Calculated properties

Within r2SCAN, HfZr$_{2}$CN$_{2}$ (space group Immm, orthorhombic) is found to have a lattice constant a of 3.257 Å, a lattice constant b of 4.601 Å, a lattice constant c of 9.800 Å, a density of 9.067 g/cm³ and a mean distance to the nearest neighbour of 2.279 Å.
Within r2SCAN, ordered Mg$_{2}$In$_{0.5}$Ga$_{0.5}$SbN$_{4}$ (space group Pm, monoclinic) is found to have a lattice constant a of 5.408 Å, a lattice constant b of 6.697 Å, a lattice constant c of 5.911 Å, a density of 4.944 g/cm³, a mean distance to the nearest neighbour of 2.014 Å and a β of the conventional cell of 90.05 °.
WSn$_{2}$S$_{4}$Se$_{2}$ (space group P-1, triclinic) (C2/m site ordering) was studied in r2SCAN+rVV10, where its lattice constant a equals 3.555 Å, its lattice constant b equals 7.057 Å, its lattice constant c equals 8.702 Å, its density equals 5.689 g/cm³ and its mean distance to the nearest neighbour equals 2.505 Å.
Within HSE06, MgHg$_{2}$S$_{3}$ (space group Cc, monoclinic) (-2.4% axial strain in the [010] direction) is found to have a lattice constant a of 7.221 Å, a lattice constant b of 12.07 Å, a lattice constant c of 7.245 Å, a density of 5.861 g/cm³, a mean distance to the nearest neighbour of 2.482 Å and a shortest distance from S to its first shell of neighbours of 2.439 Å.
Within r2SCAN, CdHgSTe (space group Cm) is found to have a lattice constant a of 14.64 Å, a lattice constant b of 4.428 Å, a lattice constant c of 7.591 Å, a density of 6.490 g/cm³, a mean distance to the nearest neighbour of 2.621 Å and a β of the conventional cell of 100.6 °.
Within r2SCAN+rVV10, C$_{12}$H$_{4}$I$_{4}$O$_{2}$S$_{4}$ (space group P-1, triclinic) is found to have a lattice constant a of 6.867 Å, a lattice constant b of 7.452 Å, a lattice constant c of 9.744 Å, a density of 3.139 g/cm³ and a mean distance to the nearest neighbour of 1.426 Å. As measured, it has a = 7.1, b = 7.729, c = 9.751 Å (single crystal, 300 K, synchrotron single-crystal X-ray diffraction, on the paper's own axes).
Within vdW-DF2, AgBiP2S6 (space group P-1) is found to have a lattice constant a of 6.711 Å, a lattice constant b of 7.491 Å, a lattice constant c of 9.993 Å, a cell angle α of 92.48 degrees, a cell angle β of 90.97 degrees and a cell angle γ of 95.42 degrees. Experiment gives AgBiP2S6 (P-1) a = 6.383, b = 7.144, c = 9.537 Å (single crystal, 298 K, single-crystal X-ray diffraction, on the paper's own axes).
Within r2SCAN, Cu$_{4}$S$_{3}$O (space group I-42m, tetragonal) (external pressure of 7.5 GPa) is found to have a lattice constant a of 4.468 Å, a lattice constant c of 11.71 Å, a density of 5.205 g/cm³, a mean distance to the nearest neighbour of 2.062 Å, a shortest distance from Cu to its first shell of neighbours of 1.973 Å and a longest distance from Cu to its first shell of neighbours of 2.254 Å.
HfLi2Au2Hg (space group Cm) was studied in r2SCAN, where its lattice constant a equals 9.588 Å, its lattice constant b equals 3.342 Å, its lattice constant c equals 7.086 Å, its density equals 12.16 g/cm³, its mean distance to the nearest neighbour equals 2.734 Å and its β of the conventional cell equals 108.9 °.
AlTi$_{5}$ (space group P-6m2, hexagonal) (external pressure of 10 GPa) was studied in r2SCAN, where its lattice constant a equals 2.851 Å, its lattice constant c equals 13.53 Å, its density equals 4.646 g/cm³, its mean distance to the nearest neighbour equals 2.784 Å and its mean distance from the Al site to its 12 nearest neighbours equals 2.818 Å.
YScCu$_{2}$O$_{2}$Se$_{2}$ (space group P4mm, tetragonal) was studied in r2SCAN, where its lattice constant a equals 3.781 Å, its lattice constant c equals 8.741 Å, its density equals 5.992 g/cm³ and its mean distance to the nearest neighbour equals 2.315 Å.
Sn$_{In}$ in ordered In$_{0.5}$Al$_{0.5}$P$_{0.5}$As$_{0.5}$ (space group Pmn2$_{1}$, orthorhombic) (Sn doping level: 12.5%) was studied in r2SCAN, where its lattice constant a equals 4.094 Å, its lattice constant b equals 8.208 Å, its lattice constant c equals 5.808 Å, its mean distance from the doped site to its 4 nearest neighbours equals 2.643 Å and its change in volume per atom equals 0.855 %.
HoAu3 (space group Pmmn) was studied in PBE, where its lattice constant a equals 5.037 Å, its lattice constant b equals 6.178 Å and its lattice constant c equals 5.136 Å. Experiment gives HoAu3 (Pmmn) a = 4.966, b = 6.06, c = 5.086 Å (diffraction, on the paper's own axes).
cubic ZrO2 (space group Fm-3m) was studied in vdW-DF2, where its lattice constant a equals 5.201 Å. In the lab, ZrO2 (Fm-3m) shows a = 5.07 Å (fluorite).
LuNi$_{2}$Si$_{2}$ (space group I4/mmm, tetragonal) was studied in r2SCAN, where its lattice constant a equals 3.884 Å, its lattice constant c equals 9.448 Å, its density equals 8.120 g/cm³, its mean distance to the nearest neighbour equals 2.415 Å, its shortest distance from Lu to its first shell of neighbours equals 2.991 Å and its longest distance from Lu to its first shell of neighbours equals 3.058 Å.
Ga4Al4Te3SeS4 (space group P3m1) (-3% uniaxial strain along [11-20]) was studied in HSE06+D3, where its lattice constant a equals 7.565 Å, its lattice constant c equals 8.379 Å, its density equals 3.983 g/cm³, its mean distance to the nearest neighbour equals 2.419 Å, its shortest distance from Te to its first shell of neighbours equals 2.581 Å and its longest distance from Te to its first shell of neighbours equals 2.607 Å.
Within r2SCAN, Si$_{Ge}$ (8-fold site) in CaZn$_{4}$Ge$_{3}$ (space group P4/mmm, tetragonal) (site fraction 1/12) is found to have a lattice constant a of 4.310 Å, a lattice constant c of 7.968 Å, a mean distance from the doped site to its 8 nearest neighbours of 2.543 Å and a change in volume per atom of -0.588 %.
Within r2SCAN+D3(BJ), Hf$_{6}$Ti$_{6}$TeS$_{11}$Se$_{12}$ (space group P31m, trigonal) is found to have a lattice constant a of 6.243 Å and a lattice constant c of 24.13 Å.
Sr$_{2}$PtPd$_{3}$ (space group R-3m, rhombohedral) was studied in r2SCAN, where its lattice constant a equals 5.554 Å, its lattice constant c equals 13.55 Å, its density equals 9.491 g/cm³, its mean distance to the nearest neighbour equals 2.925 Å, its shortest distance from Sr to its first shell of neighbours equals 3.236 Å and its longest distance from Sr to its first shell of neighbours equals 3.412 Å.
alpha-thorium dicarbide (space group C2/c, monoclinic) was studied in HSE06, where its lattice constant a equals 6.684 Å, its lattice constant b equals 4.231 Å, its lattice constant c equals 6.733 Å and its cell angle β equals 103.29 degrees. In the lab, ThC2 (C2/c) shows a = 6.691, b = 4.231, c = 6.744 Å (monoclinic C2/c, powder, on the paper's own axes).
K2SCl6 (space group C2/m) was studied in r2SCAN, where its lattice constant a equals 11.91 Å, its lattice constant b equals 6.876 Å, its lattice constant c equals 6.876 Å, its density equals 2.333 g/cm³, its mean distance to the nearest neighbour equals 2.568 Å and its β of the conventional cell equals 125.3 °.
gamma-GaSe (space group R3m) was studied in HSE06+D3, where its lattice constant a equals 3.759 Å, its lattice constant c equals 24.42 Å, its density equals 4.957 g/cm³, its mean distance to the nearest neighbour equals 2.452 Å, its shortest distance from Se to its first shell of neighbours equals 2.457 Å and its longest distance from Se to its first shell of neighbours equals 2.457 Å. Measurements on GaSe (R3m) find a = 3.755, c = 23.92 Å (γ). Measurements on GaSe (phase not stated) find a density of 5.03 g/cm³ (298 K).
Bi$_{5}$SbS$_{4}$Te$_{5}$ (space group P3m1, trigonal) (+2% (0001) biaxial strain) was studied in HSE06+D3, where its lattice constant a equals 4.276 Å, its lattice constant c equals 29.38 Å, its density equals 6.899 g/cm³, its mean distance to the nearest neighbour equals 2.933 Å, its shortest distance from Te to its first shell of neighbours equals 2.975 Å and its longest distance from Te to its first shell of neighbours equals 3.249 Å.
Ge$_{2}$HgS$_{2}$Te (space group P-3m1, trigonal) (external pressure of 1.5 GPa) was studied in r2SCAN, where its lattice constant a equals 3.979 Å, its lattice constant c equals 9.553 Å, its density equals 6.815 g/cm³, its mean distance to the nearest neighbour equals 2.743 Å, its shortest distance from S to its first shell of neighbours equals 2.688 Å and its longest distance from S to its first shell of neighbours equals 2.792 Å.
Within HSE06+D3, alpha-iron tetraphosphide is found to have a lattice constant a of 4.550 Å, a lattice constant b of 13.408 Å, a lattice constant c of 6.881 Å and a cell angle β of 101.51 degrees.
Within HSE06, Cu2ZnSiS4 (space group Pc) (-1.5% uniaxial strain along [100]) is found to have a lattice constant a of 6.051 Å, a lattice constant b of 6.432 Å, a lattice constant c of 9.611 Å, a density of 3.982 g/cm³, a mean distance to the nearest neighbour of 2.199 Å and a shortest distance from Cu to its first shell of neighbours of 2.296 Å. In the lab, Cu2ZnSiS4 (Pc) shows a = 6.134 Å (synchrotron powder X-ray diffraction, on the paper's own axes). In the lab, unstrained Cu2ZnSiS4 (orthorhombic wurtz-stannite, Pmn21) shows a density of 3.94 g/cm³ (observed).
SmInTe$_{2}$ (space group R-3m, rhombohedral) was studied in PBEsol, where its lattice constant a equals 4.414 Å, its lattice constant c equals 23.11 Å, its density equals 6.651 g/cm³, its mean distance to the nearest neighbour equals 3.173 Å and its mean distance from Te to its 6 nearest neighbours equals 3.194 Å.
Within r2SCAN, ScGaAlN$_{3}$ (space group Imm2, orthorhombic) (-2% (001) biaxial strain) is found to have a lattice constant a of 2.944 Å, a lattice constant b of 4.265 Å, a lattice constant c of 9.069 Å, a density of 5.358 g/cm³, a mean distance to the nearest neighbour of 2.049 Å and a shortest distance from N to its first shell of neighbours of 2.012 Å.
YNiC$_{2}$ (space group Amm2, orthorhombic) was studied in r2SCAN+rVV10, where its lattice constant a equals 3.594 Å, its lattice constant b equals 4.477 Å and its lattice constant c equals 5.969 Å. In the lab, YNiC2 (Amm2) shows a = 3.573, b = 4.508, c = 6.035 Å (orthorhombic CeNiC2-type, Amm2 setting, powder XRD, on the paper's own axes).
Within r2SCAN, Pd3B (space group P6322) is found to have a lattice constant a of 5.034 Å, a lattice constant c of 4.839 Å, a density of 10.32 g/cm³ and a mean distance to the nearest neighbour of 2.091 Å. When Pd3B (Pnma) is measured, the density is 10.925 g/cm³ (X-ray).
SrBi2Nb2O9 (space group Cmc21) was studied in PBEsol, where its lattice constant a equals 24.862 Å, its lattice constant b equals 5.544 Å and its lattice constant c equals 5.555 Å. In experiments on it, a = 25, b = 5.506, c = 5.506 Å (diffraction, on the paper's own axes).
Within r2SCAN, La$_{2}$Pd$_{2}$Au$_{3}$ (space group C2/m, monoclinic) (+0.75% (010) biaxial strain) is found to have a lattice constant a of 10.15 Å, a lattice constant b of 4.357 Å, a lattice constant c of 7.333 Å, a density of 11.77 g/cm³, a mean distance to the nearest neighbour of 2.875 Å and a shortest distance from Au to its first shell of neighbours of 2.798 Å.